First-principles data

Crystal & Space group & Theory & Volume [Å³ per atom] & experiment \\
\hline
hexagonal Pd2Ge & P-62m & DFT (PBEsol) & 14.7 & - \\
Li$_2$CdSiS$_2$Se$_2$ & Pm, No. 6 & DFT (PBEsol) & 21.9 & - \\
ScAuGa$_5$ & P4/mmm, No. 123 & DFT (r2SCAN) & 18.1 & - \\
Mn$_3$PtN & P-4m2, No. 115 & DFT (r2SCAN) & 12.5 & Mn3PtN (Pm-3m): volume = 12.53 Å³/atom (diffraction) \\